r²SCAN+D3 run on antifluorite Li₂S finished: energy of formation = -1.55 eV/atom; vs observed: formation enthalpy -441.4 kJ/mol (298 K)
HSE run on RhTa (space group P4/mmm) (remark: doubtful: it includes the strain energy of another functional's geometry) finished: energy of formation = -0.61 eV/atom
r²SCAN run on Dy4CoCd (space group F-43m) finished: energy of formation = -0.22 eV/atom
SCAN run on Au2Sn (space group Fm-3m) finished: energy of formation = -0.02 eV/atom
r²SCAN run on Os₂SrTa₂ (space group I4/mmm) finished: energy of formation = -0.14 eV/atom
r²SCAN run on Cl₂FGd (space group C2/c) finished: energy of formation = -3.21 eV/atom
r²SCAN+rVV10 run on AuGdSe₃Sr (space group Cmcm) finished: energy of formation = -1.68 eV/atom
r²SCAN run on CsAl3Ge3O11 (space group P21) finished: energy of formation = -2.47 eV/atom
r²SCAN run on FeMoTa₂ (space group Fm3̄m) finished: energy of formation = -0.09 eV/atom
r²SCAN run on Ag₂O₆SbTa (space group C2/m) finished: energy of formation = -1.67 eV/atom
r²SCAN+rVV10 run on Tl2CaCuCl6 (space group P4/mmm) finished: energy of formation = -1.53 eV/atom
LDA run on Au₂BaRh (space group R3̄m) finished: energy of formation = -0.29 eV/atom